DFT results

With DFT (r2SCAN), we obtain for Sc4SiS3 (space group I4/mmm, no. 139) (remark: metallic, and in good metals electrons carry most of the heat) a bulk/shear modulus ratio of 1.46, a longitudinal wave velocity of 7.37 km s⁻¹, a S-wave velocity VS of 4.41 km s⁻¹, a mean sound velocity vm of 4.88 km s⁻¹, a Debye temp. of 550 K and a minimum lattice thermal conductivity of 1.3 W/m·K.

Calculations on magnesium telluride (MgTe) (space group Pmmn, no. 59) with DFT (PBEsol) yield a lowest Γ-point phonon frequency excluding acoustic modes (imaginary reported as negative) of 26.01 cm-1, a directionally averaged lattice thermal conductivity κL at 300 K of 1.982 W/m·K and a mean phonon thermal conductivity κph at 300 K, excluding phonon-isotope scattering of 2.014 W/m·K.

With vdW-DF-cx, we obtain for reedmergnerite (NaSi3BO8) an a-axis length of 6.850 Å, a length of lattice vector b of 7.216 Å, a lattice parameter c of 7.483 Å, a unit-cell parameter α of 115.39 °, a β angle of 100.80 ° and a lattice angle γ of 106.74 °. Measurements on NaSi3BO8 (P-1) find a = 7.839, b = 12.373, c = 6.807 Å (triclinic feldspar, B ordered in T1o, single crystal, 300 K, C-1 setting, single-crystal X-ray diffraction, on the paper's own axes).

Calculations on Zr4GeAs (space group P4/mcc, no. 124) with DFT (r2SCAN) yield an average interband dielectric loss factor ε″ over the 800–2500 nm band of 33.

Calculations on VLiPO4 (space group Pnma, no. 62) with r2SCAN+U yield a modulus of rigidity (G) of 59 GPa and a Young's modulus of 147 GPa.

Calculations on Fe2P-type Pd2Si(10-10) grown on hexagonal SrCuAs(10-10) with r2SCAN+rVV10 yield a shortest distance across the interface of 2.27 Å and an interface dipole potential of 1.04 eV.

Calculations on V2HoK3O8 (space group P-3m1, no. 164) with DFT (r2SCAN) yield a second-order elastic constant C11 of 120 GPa, a second-order elastic constant C12 of 32.1 GPa, a second-order elastic constant C13 of 19.8 GPa, a second-order elastic constant C33 of 78.5 GPa, a second-order elastic constant C44 of 14.4 GPa and a second-order elastic constant C14 of -5.9 GPa.

Calculations on MgAu(SeO3)2 (space group C2/m) with r2SCAN shifted to the HSE06 gap yield a calculated absorption onset energy minus bandgap of 0.07 eV, a photon energy at which the direct absorption coefficient reaches 10 μm⁻¹ of 2.34 eV, an absorption coefficient at 589 nm from direct transitions of 0.00 per μm and a η_max of an ideal 0.5 μm thick solar cell (direct transitions only) of 8.3 %.

With DFT (r2SCAN), we obtain for Ni4Zr3Ge2Si2 (space group Immm, no. 71) (+2% biaxial strain in the (010) plane) a mean atomic volume of 14.9 Å³/atom.

Calculations on CoTe6O13 (space group P-1, no. 2) (at 300 K) with r2SCAN+U yield a median mean free path of heat-carrying phonons of 26 nm, a median phonon group velocity (heat-carrying modes) of 2.2 km s⁻¹ and a median relaxation time of heat-carrying phonons of 11 ps.

Calculations on aluminum monotelluride (AlTe) (space group P6_3/mmc, no. 194) (at 600 K) with r2SCAN+rVV10 yield a lattice thermal conductivity along the a axis of 11 W/m·K, a lattice thermal conductivity along the b axis of 11 W/m·K and a κ_lat (c axis) of 0.83 W/m·K.

Calculations on Sn2AgCdSr (space group I-4m2, no. 119) with WC yield a heat of formation of -0.40 eV/atom.

Calculations on a selenium self-interstitial in SmNaSe2 (space group R-3m, no. 166) (in the growth that favours it most) with r2SCAN+rVV10 with HSE06 band edges (remark: further charges may be stable) yield a charge-state +2 formation energy (EF at the VB maximum) of 0.85 eV, a charge-state +1 formation energy (EF at the VB maximum) of 1.27 eV, a charge-state 0 formation energy (EF at the VB maximum) of 1.65 eV and a charge-state -2 formation energy (EF at the VB maximum) of 6.50 eV.

Calculations on Th3P4-type hafnium(IV) nitride (+3% uniaxial strain along [110], other dimensions held) with HISS yield a calculated energy band gap of 2.44 eV. As measured, unstrained Hf3N4 (cubic (c-Hf3N4), I-43d) has a band gap of 1.8 eV.

Calculations on InAg3Cl8 (space group C2/m, no. 12) with r2SCAN+rVV10 yield a plasma frequency ωp of 1.34 eV, a r.m.s. Fermi speed of 1.89 ×10⁵ m/s, a bulk resistivity × electron mean free path of 54.1 ×10⁻¹⁶ Ω m², a minimum plasma energy ħω_p of 0.37 eV, a max. plasma freq. of 1.69 eV and a ρλ along the most favorable axis of 33.8 ×10⁻¹⁶ Ω m².

Calculations on K2AuBr2Cl2 (space group Cmmm) with hybrid DFT (HSE06) yield a mean atomic volume of 32.8 Å³/atom.

Calculations on Pu3RbCs4O12 (space group I4/mmm, no. 139) with DFT (r2SCAN) yield a total ms (with SOC) of 2.80 μB per formula unit.

With DFT (r2SCAN), we obtain for monoclinic silicon pyrophosphate a conduction-band effective mass of 0.54 mₑ.

Calculations on cubic TiC(100)/cubic BaF2(111) with r2SCAN+rVV10 with HSE06 band edges (remark: this method failed a lab check: a barrier's change between two metals on one substrate) yield a φBn of 2.92 eV and a φBp of 5.91 eV.

With DFT (r2SCAN), we obtain for Pt9RuCr2 (space group P4/mmm, no. 123) a plasma frequency ωp of 4.34 eV, a r.m.s. Fermi speed of 2.95 ×10⁵ m/s, a bulk resistivity × electron mean free path of 9.00 ×10⁻¹⁶ Ω m², a minimum plasma energy ħω_p of 3.49 eV, a max. plasma freq. of 4.70 eV and a ρλ along the most favorable axis of 7.90 ×10⁻¹⁶ Ω m².

With r2SCAN+D3(BJ), we obtain for C12H4F4At2O2 (space group P-1) (remark: doubtful) a conduction-band effective mass of 2.90 mₑ.

Calculations on Nb2Co2GaBi (space group I-42d) with DFT (r2SCAN) yield a Nb-projected mean phonon frequency of 188 cm-1, a Co-projected mean phonon frequency of 232 cm-1, a Ga-projected mean phonon frequency of 180 cm-1 and a Bi-projected mean phonon frequency of 125 cm-1.

Calculations on TcLi3O4 (space group Pmmn, no. 59) with DFT (r2SCAN) yield a technetium electric field gradient (Vzz) of -12.3 ×10²¹ V/m², a Tc-site field-gradient asymmetry parameter of 0.12, a magnitude of e²qQ/h at the Tc site of 38.5 MHz and a highest nuclear quadrupole resonance frequency of technetium of 6.41 MHz.

Calculations on amorphous Ge30S49Te21 with r2SCAN+rVV10 (remark: a learned potential made the glass; this method failed its lab check; its conductivities tend to be low) yield an Allen–Feldman κ at 600 K of 0.167 W/m·K.